[measured] C9H10NO3S (C2, 96 atoms per cell, 293 K, diffraction): cell volume V = 982.7 Å³, or 10.24 Å³ per atom
[measured] K3SbSe3 (P213, 28 atoms per cell, diffraction): cell volume V = 938.3 Å³, or 33.51 Å³ per atom
[measured] Ti4Cu2O (Fd-3m, Z = 16, diffraction): cell volume V = 1495 Å³, or 13.35 Å³ per atom
[measured] Al2HgS4 (I-4, Z = 2, diffraction): cell volume V = 309 Å³, or 22.07 Å³ per atom